First-principles data

InGeTe3 [R-3], temperature: 300 by r2SCAN+rVV10 => LTC in the direction of easiest heat flow at 300 K from the phonon Boltzmann equation at the r2SCAN level 2.31 W/(m·K), r2SCAN-BTE orientationally averaged lattice thermal conductivity at 300 K in the isotopically pure limit 1.80 W/(m·K), τ_4ph⁻¹/τ_tot⁻¹ for heat-carrying modes (r2SCAN-BTE, T = 300 K) 6.3 %, phonon MFP at 50% of cumulative κL at 300 K from the Boltzmann transport equation with r2SCAN 38.0 nm, κph,a (300 K, r2SCAN BTE) 2.31 W/(m·K), component of the lattice thermal conductivity tensor along b at 300 K (DFT-r2SCAN, BTE) 2.31 W/(m·K) [observed: thermal conductivity = 0.78 W/(m K) (polycrystal, 295 K, laser flash with Dulong-Petit heat capacity)]
delafossite AgScO2 [R-3m] by r2SCAN => LTC in the direction of easiest heat flow at 300 K from the phonon Boltzmann equation at the r2SCAN level 28.92 W/(m·K), proportion of κ_lat remaining with grain-boundary scattering in 50 nm grains at 300 K (r²SCAN meta-GGA) 50.9 %
ordered Ga0.5Al0.5P [P-4m2] by r2SCAN => LTC in the direction of easiest heat flow at 300 K from the phonon Boltzmann equation at the r2SCAN level 57.21 W/(m·K)